Calculated properties

We ran r²SCAN+rVV10 on lithium astatide (F-43m) and found that its volume is 35 Å³/atom.
We ran DFT-r2SCAN on LaCu<sub>3</sub>S<sub>3</sub> (P-31m) and found that its volume is 19 Å³/atom.
When La<sub>2</sub>GaFeO<sub>6</sub> (R-3) is calculated with SevenNet-l3i5 (machine-learned potential) (remark: not the ground state), the volume is 12 Å³/atom.
As measured, PbCl4 (C2/c) has a volume of 30.40 Å³/atom (150 K, diffraction). We ran r²SCAN+rVV10 on lead tetrachloride (C2/c) and found that its volume is 29 Å³/atom.